Computed values

Within HSE06+D3(BJ), NbBTe in R-3m, #166 is found to have a volume of 15.6 Å³ per atom.

Within HSE06, ordered Ba0.5Ca0.5F in R-3m, #166 (+1.6% uniaxial deformation along [11-20]) is found to have a volume of 26.8 Å³ per atom.

Within r²SCAN, SrGa2As2O7 in R32, #155 is found to have a volume of 16.2 Å³ per atom.

La7RuPt4 in Cm, #8 was studied in r²SCAN, where its volume equals 29.1 Å³ per atom.

Within PBEsol, Ba2AgNiSb2 in P-6m2, #187 is found to have a volume of 28.9 Å³ per atom.

MnFePtCo in Imm2, #44 (-2.4% uniaxial deformation along [100]) was studied in PBEsol, where its volume equals 11.8 Å³ per atom.

Within rVV10, Ca2CdIBr5 in Cm, #8 (+1.2% uniaxial deformation along [010]) is found to have a volume of 32.8 Å³ per atom.

Within r²SCAN, Ba2CuNiGe6 in Amm2 is found to have a volume of 20.8 Å³ per atom.

Within MACE-MPA-0 (machine-learned potential), BaTlO6I in P312 is found to have a volume of 17.6 Å³ per atom.

cadmium metagermanate ilmenite was studied in r²SCAN, where its volume equals 11.3 Å³ per atom. Experiment gives CdGeO3 (C2/c) a volume of 12.98 Å³/atom (diffraction).

Within r2SCAN+D3(BJ), ordered Hf0.5Ti0.5GeC2 in P3m1, #156 is found to have a volume of 13.2 Å³ per atom.

Within PBEsol, KTaAs2 in I-42d is found to have a volume of 33.3 Å³ per atom.

Au2P7 in C2/m was studied in r²SCAN, where its volume equals 19.6 Å³ per atom.

Within LDA, TiZrTaSe6 in P3m1, #156 is found to have a volume of 21.0 Å³ per atom.

Ni5Zn2Sb in I4/mmm, #139 was studied in r²SCAN, where its volume equals 12.1 Å³ per atom.

K2C2O4·H2O in C2/c, #15 was studied in r²SCAN, where its volume equals 12.7 Å³ per atom.

Within r²SCAN, Nd2Zn5Ge3 in Amm2 is found to have a volume of 18.8 Å³ per atom.

A configurationally random alloy of Ta0.25V1.75O5 in C2/c, #15 was studied in r²SCAN, where its volume equals 10.5 Å³ per atom.

PbWSSe3 in Pm, #6 was studied in rVV10, where its volume equals 25.8 Å³ per atom.

C9H3BrOS2 in P-1 was studied in r2SCAN+rVV10, where its volume equals 13.4 Å³ per atom.

KNa2GaH6 in Fm-3m, #225 was studied in PBEsol+D3(BJ), where its volume equals 13.6 Å³ per atom.

Within HSE06, zinc aluminum selenide in I-42m, #121 ((110) biaxial strain, ε = -1%) is found to have a volume of 23.8 Å³ per atom. When unstrained ZnAl2Se4 (I-4) is measured, the volume is 23.58 Å³/atom (diffraction).

Within r²SCAN, Pd4B in Pm, #6 is found to have a volume of 13.3 Å³ per atom.

Ga2UBr8 in C2/m, #12 was studied in r2SCAN+rVV10, where its volume equals 33.8 Å³ per atom.